| Formula | Symmetry | Case | Theory | Remark | Result | expt. |
|---|---|---|---|---|---|---|
| C4H5IN4O2 | P-1, triclinic | - | HSE06 | - | computed E_g 3.4 eV | - |
| Y3RhGa5 | P-62m, hexagonal | - | r2SCAN | - | electron occupation of the 4d subshell per yttrium atom 2.0; barycentre of the filled part of the Y 4d band referenced to the Fermi energy -2.18 eV; electron occupation of the 4d subshell per rhodium atom 8.3; barycentre of the filled part of the Rh 4d band referenced to the Fermi energy -2.37 eV; electron occupation of the 4s subshell per gallium atom 1.0; barycentre of the filled part of the Ga 4s band referenced to the Fermi energy -6.58 eV | - |
| Sr2SnO2Se2 | C2/m | electrons | r2SCAN + spin-orbit coupling | - | S (300 K, doping 1e+18 cm⁻³) -618 μV/K; S (300 K, doping 1e+19 cm⁻³) -422 μV/K; S (300 K, doping 1e+20 cm⁻³) -241 μV/K; S (300 K, doping 1e+21 cm⁻³) -83 μV/K | - |
| LiAgTeCl6 | P-31c, trigonal | - | r2SCAN+rVV10 | - | mean Li Bader volume 3.6 Å3; mean Ag Bader volume 19.1 Å3; mean Te Bader volume 17.3 Å3; mean Cl Bader volume 28.9 Å3 | - |
| TiSi2-type TiGe2 | - | - | phonons alone in r2SCAN, at 300 K | - | conduction-electron mean free path at 300 K calculated with r2SCAN plus any correction for spin-orbit interaction 11.0 nm; electron-phonon resistivity ρ_e-ph at T = 300 K 14.09 μΩ-cm | resistivity = 20 μΩ cm |
| CoNi2Cu3Al6 | Pm, monoclinic | +4.5% biaxial strain in the (001) plane | PBEsol | - | total magnetic moment per atom 0.0 μ_B/atom | - |
| Ba3SnGe3Se | Pnma, orthorhombic | - | HSE06 | - | computed E_g 1.3 eV | - |
| CsMo3O9 | C2/m, monoclinic | - | r2SCAN+U shifted to the HSE06 gap | - | computed excess of the optical onset over the energy gap 0.02 eV; photon energy hν at the 10 per micron onset of direct absorption 1.19 eV; ideal solar cell efficiency for a 0.5 μm thick absorber with direct absorption only 32.3 % | - |
| Na2GeSe3 | P2_1/c, monoclinic | - | HSE06 | - | computed min. direct gap 2.66 eV; ρ_calc 3.59 g/cc; decomposition energy ΔE_d (compound minus competing phases) -6 meV atom⁻¹ | band gap = 2.6 eV (absorption edge in optical transmission); Na2GeSe3 (monoclinic, second modification): density = 3.76 g/cm³ (directly measured) |
| InY2Ag | P4/mmm, tetragonal | - | LDA | - | average volume per atom 23 A^3/atom | - |
| Li2CaLuMgAlN4 | Pc | - | r2SCAN | - | average volume per atom 11 A^3/atom | - |
| Z-phase TaCrN | P4/nmm, tetragonal | +1.5% biaxial strain in the (001) plane | HSE06 | - | near-Fermi-level density of states (DOS, window half-width ≈ 0.2 eV) 0.286 states/eV per atom; E_strained − E_unstrained 12.82 meV atom⁻¹; average of the two in-plane principal stresses (tension taken as positive) 12.09 GPa | - |
| MgAl2O4 | R3m, rhombohedral | -3.6% uniaxial strain along [11-20], other dimensions held | r2SCAN | doubtful | reciprocal of the direction-averaged inverse hole effective mass 1.812 m_e | - |
| K2MoO4(001) surface | C2/m, monoclinic | outermost layer O, subsurface O and K, from the bulk band edges | r2SCAN | - | surface EA 2.2 eV | - |
| ZnCdP8 | P-1, triclinic | - | PET-MAD-S 1.6 (machine-learned potential) | - | bulk elastic modulus 61 GPa | - |
| Zn4P6N12Te | I-43m, cubic | - | r2SCAN shifted to the HSE06 gap | - | photon energy hν at the 10 per micron onset of direct absorption 5.98 eV; 589 nm absorption coefficient due to k-conserving transitions 0.00 per μm; ideal solar cell efficiency for a 0.5 μm thick absorber with direct absorption only 0.0 % | - |
| Y2MnFe | R3m | - | r2SCAN+rVV10 | - | total magnetic moment per atom 0.1 μ_B/atom | - |
| VW2NbC4 | Cmmm, orthorhombic | - | PBEsol | - | bulk elastic modulus 358 GPa | - |
| La2CuZn | P4/mmm, tetragonal | - | r2SCAN | - | electric field gradient (EFG) V_zz at lanthanum nuclei 0.67 ×10²¹ V/m²; La-site field-gradient asymmetry parameter 0.63; absolute value of the nuclear quadrupole coupling constant of lanthanum 3.36 MHz; maximum lanthanum nuclear quadrupole resonance (NQR) frequency 0.690 MHz; electric field gradient (EFG) V_zz at copper nuclei 0.41 ×10²¹ V/m²; Cu-site field-gradient asymmetry parameter 0.00 | - |
| BaHfSi3O9 | P-6c2, hexagonal | silicon vacancy | r2SCAN with HSE06 band edges | - | number of unpaired electrons in the +2 charge state 0.00; number of unpaired electrons in the +1 charge state 1; number of unpaired electrons in the -1 charge state 1; number of unpaired electrons in the -2 charge state 0.00; number of unpaired electrons in the -3 charge state 1; number of unpaired electrons in the -4 charge state 0.00 | - |
| SnSi2O6 | C2/c | (110) surface, ending in O over SnO | r2SCAN | - | E_SS − E_V (filled surface states) 0.21 eV; empty surface state depth below E_C 0.90 eV; half the trace of the surface stress tensor (tensile positive) 2.8 N/m | - |
| TiGeTe6 | C2/m, monoclinic | at 300 K | r2SCAN+rVV10 | - | lattice thermal conductivity 1.7 W/(m·K); lattice contribution to thermal conductivity in the isotopically pure limit 1.7 W/(m·K); κ_L at 100 nm grain size 1.2 W/(m·K); thermal diffusivity of the lattice 1.2 mm²/s; C_V/V 1.34 MJ/(m³ K); heat-capacity-weighted mean anharmonic linewidth relative to frequency (%) 2.0 | - |
| SrAs2S4 | Cc, monoclinic | - | r2SCAN | - | r²SCAN bandgap excluding SOC 1.95 eV | - |
| PTeSe3 | P2_1/c, monoclinic | - | r2SCAN+rVV10 | - | effective mass of electrons 1.00 m_e | - |
| Hf3MnCo2 | P4/mmm, tetragonal | - | r2SCAN | - | ε_2 at 0.5 eV excluding the intraband (Drude) term 30; ε_2 at 0.75 eV excluding the intraband (Drude) term 23; ε_2 at 1 eV excluding the intraband (Drude) term 20; ε_2 at 1.25 eV excluding the intraband (Drude) term 17; ε_2 at 1.5 eV excluding the intraband (Drude) term 19; ε_2 at 2 eV excluding the intraband (Drude) term 17 | - |
| Mg3Ru2PtSn3 | P-62m, hexagonal | - | r2SCAN | - | plasma energy ħω_p 3.67 eV; root mean square (RMS) electron velocity on the Fermi surface 4.81 ×10⁵ m/s; bulk resistivity × electron mean free path 18.5 ×10⁻¹⁶ Ω m²; ω_p,min 3.30 eV; ω_p,max 3.85 eV; product of resistivity and electron mean free path along the most favourable axis 17.5 ×10⁻¹⁶ Ω m² | - |
| CuAsS2 | Pnma, orthorhombic | - | r2SCAN + spin-orbit coupling | The undoped crystal's own electrons and holes change the coefficient by 10 μV/K or more up to 10¹⁹ per cm³ at 600 K and up to 10²⁰ at 900 K, and the second set's often at heavier doping and lower temperature too. Those values, of which some even have their sign reversed, hang on the gap, and on giving electrons and holes the same relaxation time. r2SCAN usually makes a gap too narrow | undoped Seebeck coefficient α at 300 K (scattering rate ∝ DOS) -159 μV/K; undoped Seebeck coefficient α at 600 K (scattering rate ∝ DOS) -245 μV/K; undoped Seebeck coefficient α at 900 K (scattering rate ∝ DOS) -283 μV/K | - |
| Ca3Al2Ge2 | Immm, orthorhombic | - | HSE06 + spin-orbit coupling | - | intrinsic c-axis thermopower at 300 K -6 μV/K; intrinsic c-axis thermopower at 600 K -16 μV/K; intrinsic c-axis thermopower at 900 K -29 μV/K | - |
| Tl3LaNp2Se6 | C2/m | - | r2SCAN+rVV10 | - | m*_DOS (electrons) 1.4 m_e; effective density of states at the conduction band edge at 300 K 4.3e+19 cm⁻³; separation between the lowest conduction band and the next one of the same spin 0.04 eV; absolute energy difference between the majority- and minority-spin conduction band edges 0.25 eV; hole effective mass 1.2 m_e; hole density-of-states effective mass 1.5 m_e | - |
| GaAlO3(0001) surface | R32, rhombohedral | outermost layer Al, subsurface 3 O, from the bulk band edges | r2SCAN | - | surface ionization potential (IP) 6.7 eV | - |
| Y2Ti4O11 | C2/c, monoclinic | - | r2SCAN | - | axial strain ε_a (%) at a volume strain of 1% 0.66; relative change in lattice constant b (%) for a volume expansion of 1% 0.09; Δc/c_0 in percent at a ΔV/V_0 of 1% 0.36 | - |
| Ga2Al2P3As | P3m1, trigonal | neutral aluminum vacancy (next to 4 P), 32-atom cell | PBEsol | doubtful | net spin magnetization integrated over the cell 0.923 μB | - |